Calculated properties

r²SCAN run on B19 MoIr in Pmma, orthorhombic finished: volume = 14.7 Å³/atom; vs measured: volume = 14.64 Å³/atom (diffraction)
r2SCAN+U run on MgCoO2 in P4/mmm, tetragonal finished: density = 5.05 g/cm³, energy above competing phases = -3 meV/atom
GGA-PBEsol run on L12 TiPt3 in Pm-3m (remark: without LO-TO splitting) finished: top optical phonon = 177 cm-1
r2SCAN+U run on LiCuCoF6 in Cmmm, orthorhombic finished: energy of formation = -2.27 eV/atom